Simulation summary

formula	symmetry	system	measured	method	remark	result
Y2CoAl	P4/mmm	-	-	r2SCAN meta-GGA	-	formation energy -0.3 eV per atom
BaBr₂F₈	I4̄, tetragonal	-	-	r2SCAN meta-GGA	signs depend on the cell's orientation	second-harmonic coefficient (d31) -0.49 pm/V; second-harmonic coefficient (d14) -0.40 pm/V
Nd₂NCl₃	Pbcn, orthorhombic	(110) face, top layer half a layer of Cl, then Cl, from the bulk band edges	-	HSE06 hybrid DFT	4f levels left out	surface electron affinity 2.3 eV
K₂UBrCl₆	P1, triclinic	-	-	r²SCAN+U	-	mean Bader basin volume (K) 22.6 Å³; mean Bader basin volume (U) 17.4 Å³; mean Bader basin volume (Br) 50.0 Å³; mean Bader basin volume (Cl) 34.6 Å³
Ba₃Te₂Se	P3̄m1, trigonal	-	-	r²SCAN+rVV10	-	volume 41 Å³ per atom
Y₂(CO₃)₃	I2₁3, cubic	substitutional F impurity at the O site, site 12b at 0.48 0 0.25	-	HSE06 hybrid DFT	further charges may be stable	transition level above valence band (+1/-1) 4.42 eV; transition level below conduction band (+1/-1) 3.30 eV
Mg₁₃TeS₁₂	C2/m, monoclinic	(001) face	-	r2SCAN meta-GGA	may be polar	surface energy 1.1 J/m²
Sc2TeSe2	Immm	-	-	HSE06+D3	-	net magnetic moment 0.0 μB per atom
Sc₃Ti₄Ge₂N₁₀	P3̄m1, trigonal	-	-	DFT (PBEsol)	-	resistivity at 300 K of a square wire 8 nm wide 32.6 μΩ cm
Ba₂AuSi₂	C2/m, monoclinic	-	-	r2SCAN meta-GGA	-	mean interband ε2 from 800 to 2500 nm 18
NbGa3	I4/mmm	holes	-	HSE06 + SOC	-	Seebeck coefficient at 900 K (doping 1e+18 per cm³) 6 μV/K; Seebeck coefficient at 900 K (doping 1e+19 per cm³) 6 μV/K; Seebeck coefficient at 900 K (doping 1e+20 per cm³) 8 μV/K; Seebeck coefficient at 900 K (doping 1e+21 per cm³) 30 μV/K
Zr₂Fe	I4/mmm, tetragonal	-	-	RPA@PBEsol	doubtful: it includes the strain energy of another functional's geometry	formation energy -0.1 eV per atom
Y3Pt4Si4	Immm	-	-	r2SCAN meta-GGA	-	states at Fermi level with spin-orbit coupling 0.56 per eV per atom; cohesive energy with spin-orbit coupling 5.89 eV/atom
Ni6GeTe2	I4mm	-	-	r2SCAN meta-GGA	-	states at the Fermi level per eV per atom of its element (Ni 3d) 0.59; states at the Fermi level per eV per atom of its element (Ge 4s) 0.024; states at the Fermi level per eV per atom of its element (Ge 4p) 0.28; states at the Fermi level per eV per atom of its element (Te 5s) 0.025; states at the Fermi level per eV per atom of its element (Te 5p) 0.40
VNiGe	Pnma, orthorhombic	(001) face, 3.5 Å film	-	DFT (PBEsol)	-	work function 4.4 eV
LaTiGe₃	P6₃/mmc, hexagonal	(0001) face, top layer Ti, then LaGe₃	-	r2SCAN meta-GGA	-	work function 2.6 eV
KAlSe₂	C2, monoclinic	-	-	DFT (PBEsol)	-	elastic Debye temperature 142.9 K
(NH4)2SrFe(CN)6·2H2O	C2/c	-	-	r²SCAN+rVV10	-	field gradient Vzz (O) -14.6 ×10²¹ V/m²; field gradient's asymmetry (O) 0.78; quadrupole coupling size (O) 9.02 MHz; highest NQR line (O) 2.47 MHz
Zr4AgIn	P2/m	-	-	r2SCAN meta-GGA	-	calculated band gap 0.0 eV
ZrMo2O8	P-3m1	-	-	r²SCAN+rVV10	-	hole mass (in the ab plane) 3.6 m_e; hole mass (along c) 4.6 m_e
ThS₂Br₂	C2/m, monoclinic	-	-	r²SCAN+rVV10	-	calculated band gap 2.4 eV
tetragonal Gd₂BiO₂(001)/cubic BaO(100) Schottky contact, lattice match 2	-	-	-	r²SCAN+rVV10 with HSE06 band edges	this method failed a lab check: a barrier's change between two metals on one substrate; 4f levels left out	electron barrier 1.92 eV; hole barrier 1.31 eV
In₂S₃	Cmc2₁, orthorhombic	-	In2S3 (I41/amd): bulk modulus = 57 GPa (powder, 300 K, synchrotron X-ray diffraction in a diamond anvil cell)	r²SCAN+rVV10	-	bulk modulus 40 GPa
GdBiO₄	C2/c, monoclinic	-	-	r2SCAN meta-GGA	-	gap slope with pressure 15.1 meV/GPa; calculated gap slope with log volume -2.03 eV; calculated least direct gap slope with log volume -2.28 eV; log moment slope with log volume 0.02; hydrostatic bulk modulus 135 GPa
PbIn2S4	Pnma	-	-	HSE06 hybrid DFT	-	electronic permittivity 8.67; refractive index 2.94; birefringence 0.008; reflectance below the gap 0.243; electronic polarisability 27.1 Å³ per formula unit
Eu₄Re₆O₁₉	I23, cubic	-	-	r2SCAN meta-GGA	-	volume 13 Å³ per atom
AgCuIn2Se4	I-4	-	-	r²SCAN+rVV10	-	mean electron effective mass 0.04 electron masses
FePd₄Cu₄	I4/mmm, tetragonal	-	-	r2SCAN meta-GGA	-	absorption of a small sphere in water (400 to 700 nm) 16 μm²/μm³; absorption of a small sphere in water (700 to 1350 nm) 4.1 μm²/μm³
LaCu5Au7	Imm2	-	-	r2SCAN meta-GGA	-	absorption of a small sphere in water (400 to 700 nm) 21 μm²/μm³; absorption of a small sphere in water (700 to 1350 nm) 3.3 μm²/μm³
Ga₄GeO₄	I4̄, tetragonal	-	-	DFT (PBEsol)	doubtful	static dielectric constant 12
Cr₃Al₂Ge	P3̄m1, trigonal	(011̄1) face	-	r2SCAN meta-GGA	-	work function 4.2 eV
Ba₅SrO₆	C2/m, monoclinic	electrons	-	r²SCAN + SOC	-	highest power factor over relaxation time (300 K) 11 ×10¹⁰ W/(m K² s); highest power factor over relaxation time (600 K) 29 ×10¹⁰ W/(m K² s); highest power factor over relaxation time (900 K) 49 ×10¹⁰ W/(m K² s)